Compound  Symmetry  Case  measured  Theory  Result
NdSm3S6  P21/m  -  -  r2SCAN+rVV10 shifted to the HSE06 gap  refractive index at 589 nm (along a) 2.69; refractive index at 589 nm (along b) 2.72; refractive index at 589 nm (perpendicular to the ab plane) 2.73
ekanite (Ca2ThSi8O20)  -  Nb_{Th}  -  r2SCAN with HSE06 band edges  unpaired electrons (charge +1) 0.00; unpaired electrons (charge 0) 1
SrCaHgPb  F-43m  -  -  r2SCAN  mean electron effective mass 0.12 m_e
In4B6O15  R3  -  -  r2SCAN  bulk over shear modulus 1.99; longitudinal sound speed 5.64 km/s; transverse sound speed 3.09 km/s; mean sound speed 3.44 km/s; Debye temperature 434 K; minimum lattice thermal conductivity 1.2 W/(m K)
Ba2TaO4  I4/mmm  -  -  PBEsol+DMFT at 600 K, paramagnetic  mass enhancement by DMFT 1.24; electronic heat capacity coefficient γ by DMFT, per formula unit 7.2 mJ/(mol K²); instantaneous local moment by DMFT 1.423 μB; lasting local moment by DMFT 0.23 μB; paramagnet's gap by DMFT 0.0 eV
Mg2Pt3O8  C2/m  Pt_{Mg}, host decomposition products as atomic reservoirs  -  r2SCAN with HSE06 band edges  formation energy with Fermi level in mid gap 2.19 eV
delafossite cuprous aluminate  R-3m  element: Cu  -  r2SCAN+U, harmonic  root-mean-square displacement of Cu along one axis at 298 K by r2SCAN+U 0.089 Å
ZrRuIn5  P4/mmm  -  -  r2SCAN  plasma frequency 4.64 eV; rms Fermi velocity 6.74 ×10⁵ m/s; resistivity times mean free path 16.5 ×10⁻¹⁶ Ω m²; lowest plasma frequency 4.34 eV; highest plasma frequency 4.78 eV; resistivity times mean free path along best axis 15.4 ×10⁻¹⁶ Ω m²
GeSb4Se7  P-3m1  -  -  r2SCAN+rVV10  computed band gap 0.23 eV
YAgAu  P4/nmm  -  -  r2SCAN  mean Bader charge (Y) 1.75 e; mean Bader charge (Ag) -0.66 e; mean Bader charge (Au) -1.10 e
ordered InSb0.5As0.5  P4/mmm  -  -  PET-OMAD-S (machine-learned potential)  highest zone-centre vibration of the computed cell 160.6 cm⁻¹; energy of mixing from InAs and InSb in the Fm-3m structure 37.06 meV/atom
MgGa2SiAs4  I-42m  As vacancy, in the growth that favours it most  -  r2SCAN with HSE06 band edges  formation energy with Fermi level at valence band top (charge -3) 7.02 eV
Cu5O4  C2/m  -  -  r2SCAN+U  density 6.49 g/cm³; energy above competing phases 75 meV/atom
KPbVO4  Pnma  -  -  r2SCAN shifted to the HSE06 gap  onset of direct absorption at 1 per μm 4.56 eV; computed onset above band gap 0.02 eV; onset of direct absorption at 10 per μm 4.73 eV; direct absorption at 589 nm 0.00 per μm; efficiency of an ideal solar cell 0.5 μm thick by direct absorption 0.0 %
Sc2Au3  I4/mmm  -  -  r2SCAN  plasma frequency 4.35 eV; rms Fermi velocity 5.46 ×10⁵ m/s; resistivity times mean free path 14.8 ×10⁻¹⁶ Ω m²; lowest plasma frequency 3.98 eV; highest plasma frequency 4.52 eV; resistivity times mean free path along best axis 14.1 ×10⁻¹⁶ Ω m²
Y2NiZn2  C2/m  -  -  r2SCAN  elastic constant (C46) 13.2 GPa
davanite (K2TiSi6O15)  -  -  -  r2SCAN  field gradient Vzz (K) -1.06 ×10²¹ V/m²; field gradient's asymmetry (K) 0.99; quadrupole coupling size (K) 1.55 MHz; highest NQR line (K) 0.891 MHz; field gradient Vzz (Ti) 2.05 ×10²¹ V/m²; field gradient's asymmetry (Ti) 0.44
TiZn2  P-3m1  -  TiZn2 (P63/mmc): volume = 15.19 Å³/atom (diffraction)  vdW-DF3-opt2  volume 14.6 Å³/atom
erbium oxyselenide  P-3m1  temp. 600 K  -  r2SCAN  lattice thermal conductivity (a) 8.1 W/(m K); lattice thermal conductivity (b) 8.1 W/(m K); lattice thermal conductivity (c) 5.0 W/(m K)
cubic Laves phase NbCr2  -  -  formation enthalpy = -5 kcal/mol, or -0.0723 eV/atom (298 K)  PBEsol  formation energy -0.03 eV/atom
Eu2PdH4 (001)  Pnma  top layer EuPdH, then H, from the bulk band edges  -  r2SCAN  surface ionization energy 2.45 eV
Cu5Zn2Ga2  C2/m  (31-2) surface, ending in Cu5Zn2Ga2 over Cu5Zn2Ga2  -  r2SCAN  outer atoms move out from slab middle (Zn) 0.06 Å
Ti2PtGa  P4/mmm  -  -  r2SCAN  colour CIELAB (L*) 77; colour CIELAB (a*) 0.00; colour CIELAB (b*) 6; colour CIELAB (C*) 6
La3Zn3Al2  Cmcm  -  -  r2SCAN  states at the Fermi level 0.61 per eV per atom